ordered AgIn$_{0.5}$Al$_{0.5}$O$_2$ in P-3m1, holmium atom occupying a silver lattice site, in equilibrium with the host's decomposition products
functional: r2SCAN with HSE06 band edges
remark: further charges may be stable
E_form (EF at midgap): 4.55 eV

C₁₀H₁₁NO₈Zn in P2₁, #4
functional: r2SCAN+rVV10
calculated smallest valence-to-conduction band separation at the same k-point: 2.83 eV

Ga₄Al₂As₅Sb in P1, #1, Se at the As position (SeAs) (site 2 of 5), sublattice concentration 1/10
functional: r2SCAN
lattice parameter along the a axis: 4.125 Å
lattice parameter b: 6.675 Å
unit-cell parameter c: 10.71 Å
average of the 4 shortest interatomic distances from the doping site: 2.599 Å
lattice volume change on a per-atom basis: 1.348 %

Au2HfO5 in P-1
functional: r2SCAN
formation energy: -1.44 eV atom⁻¹

MoWSe6 in C2/m
functional: AM05
remark: doubtful: it includes the strain energy of another functional's geometry
formation energy: -0.23 eV atom⁻¹

LuOH in R3̄m, #166
functional: HSE06
lowest optical phonon frequency at Γ (imaginary shown as negative): 96.24 cm-1

calcite-type ZnCO₃, evaluated at temperature T = 600 K
functional: r2SCAN
lattice thermal conductivity along the a axis within a single 100 nm grain: 2.6 W/m-K
single-grain lattice thermal conductivity κl (b axis, 100 nm grain): 2.6 W/m-K
intragrain lattice thermal conductivity along c for a grain size of 100 nm: 2.4 W/m-K

Sc₄SeS₅ in C2/m, #12
functional: HSE06 with spin–orbit coupling
ratio of electrical conductivity to relaxation time at 600 K without doping: 0.00073 ×10¹⁸ per Ω m s
ratio of electrical conductivity to relaxation time at 900 K without doping: 0.029 ×10¹⁸ per Ω m s

KVCl₃ in P6₃/mmc, #194
functional: r2SCAN+U+rVV10 shifted to the HSE06 gap
photon energy at which the direct absorption coefficient reaches 1 μm⁻¹: 4.46 eV
calculated E_onset − Eg: 0.11 eV
photon energy at which the direct absorption coefficient reaches 10 μm⁻¹: 5.17 eV
direct absorption coefficient at 589 nm: 0.00 per μm
ideal solar conversion efficiency of a 0.5 micron thick PV cell without phonon-assisted absorption: 0.0 %

Pt₄AlSi₃ in Pm, #6
functional: r2SCAN
atomic volume: 15.1 Å^3/atom

Ba3Sr3As2P4 in P-62m
functional: r2SCAN+rVV10
elastic stiffness C11: 71.0 GPa
elastic stiffness C12: 30.6 GPa
elastic stiffness C13: 28.8 GPa
elastic stiffness C33: 77.0 GPa
elastic stiffness C44: 29.6 GPa

CaMgS₂ in P4/mmm, #123
functional: GLLB-SC
remark: doubtful
electron band mass: 0.39 m₀

InCr₅S₈ in C2/m, #12
functional: r2SCAN
magnetic moment: 0.00 μ_B/atom

KThSb₂Se₆ in P2₁/c, #14
functional: r2SCAN+rVV10
hole effective mass at 25° from [101̄]: 0.40 m₀
hole effective mass at 37° from [101]: 1.0 m₀
hole effective mass along the b axis: 2.1 m₀

amorphous La70Hf30 oxide
functional: r2SCAN+rVV10
remark: a learned potential made the glass; this method failed its lab check; its conductivities tend to be low
vibrational thermal conductivity at 100 K in the Allen–Feldman model: 0.428 W/m-K
vibrational thermal conductivity at 150 K in the Allen–Feldman model: 0.562 W/m-K
vibrational thermal conductivity at 200 K in the Allen–Feldman model: 0.652 W/m-K
vibrational thermal conductivity at 250 K in the Allen–Feldman model: 0.711 W/m-K
vibrational thermal conductivity at 400 K in the Allen–Feldman model: 0.796 W/m-K
vibrational thermal conductivity at 500 K in the Allen–Feldman model: 0.821 W/m-K

TeSe₂ in R3̄m, #166, Fe at the Te position (FeTe), under the most favorable growth conditions for the defect
functional: r2SCAN+rVV10 with HSE06 band edges
remark: further charges may be stable
E_form (EF at midgap): 0.54 eV

Ga₄PAs₃ in Amm2, #38
functional: HSE06
calculated minimum direct band gap: 1.656 eV
expt.: Ga4PAs3 (alloy, F-43m): band gap = 1.72 eV (film, photoluminescence)

ZrTiNi₂Cu₂Al₂ in P4̄m2, #115
functional: r2SCAN
absorptive part of the interband relative permittivity at 3 eV: 14
absorptive part of the interband relative permittivity at 5 eV: 10

Li₂EuGeSe₄ in I4̄2m, #121
functional: r2SCAN shifted to the HSE06 gap
ordinary-ray index of refraction at a wavelength of 589 nm: 2.52
refractive index n in the crystallographic c direction at λ = 589 nm: 2.45

Li₂BaU₂S₇ in I4/mmm, #139
functional: r2SCAN
minimum U–S interatomic distance: 2.47 Å
minimum Li–S interatomic distance: 2.63 Å
minimum Ba–S interatomic distance: 3.54 Å

Co7Ga3 in C2/m, (100) surface, 11.3 Å film
functional: SevenNet-l3i5 (machine-learned potential)
remark: doubtful: the cells may differ in a second way, such as a distortion that only some of them made, so their differences needn't come from the stated change
surface energy per unit area: 1.82 J/m^2

NaHoS2 in R-3m, at 300 K
functional: r2SCAN
upper cut-off frequency enclosing 50% of the integrated spectral thermal conductivity κ(ω) for 100 nm grains: 78 cm-1
upper cut-off frequency enclosing 90% of the integrated spectral thermal conductivity κ(ω) for 100 nm grains: 158 cm-1

diopside-type CaMgGe₂O₆, missing Ca atom (VCa)
functional: HSE06
remark: further charges may be stable
(−/2−) level relative to the valence band maximum: 1.41 eV
(−/2−) level's depth below the conduction band minimum: 3.76 eV

Na₃NbS₄(010) surface in Fdd2, #43, top layer S, then NaS₃, from the bulk band edges
functional: r2SCAN
surface ionization energy: 6.53 eV

PtP₂O₆ in Pmna, #53, missing O atom (VO), 8i site, fractional coordinates 0.11, 0.26, 0.83, growth regime where this defect forms most readily
functional: r2SCAN with HSE06 band edges
remark: further charges may be stable
energy of formation for net charge 0 with the electron chemical potential at the VBM: 0.93 eV
energy of formation for net charge -1 with the electron chemical potential at the VBM: 4.07 eV
energy of formation for net charge -2 with the electron chemical potential at the VBM: 7.93 eV

Se incorporated on Ge or Si sites at the boundary between the Si₀.₅Ge₀.₅ layer and the underlying Si(001), impurity sheet density 1.69×10¹⁴ cm⁻²
functional: r2SCAN
remark: the alloy is an ordered stand-in
dopant energy on the Si sublattice deep inside Si₀.₅Ge₀.₅, relative to the primary interface site: 0.14 eV
dopant energy on the Ge sublattice deep inside Si₀.₅Ge₀.₅, relative to the primary interface site: 0.05 eV

KMgZnCl₅ in C2/c, #15
functional: r2SCAN+rVV10
formation energy: -1.96 eV atom⁻¹

YAgSSe in P2₁, #4
functional: PBEsol
lowest optical phonon frequency at Γ (imaginary shown as negative): 44.32 cm-1

Pd₂Te₂Se in P2₁/m, #11
functional: r2SCAN
atomic volume: 22.9 Å^3/atom

AlB₁₂C₂ in Cm, #8
functional: r2SCAN
maximum sphere-projected spin moment: 0.20 μB

NbV₂Sb in P4₂/mmc, #131
functional: r2SCAN
atomic volume: 16.2 Å^3/atom

PdAu5Ga4 in C2/m
functional: r2SCAN
absorptive part of the interband relative permittivity at 3 eV: 10
absorptive part of the interband relative permittivity at 5 eV: 5.3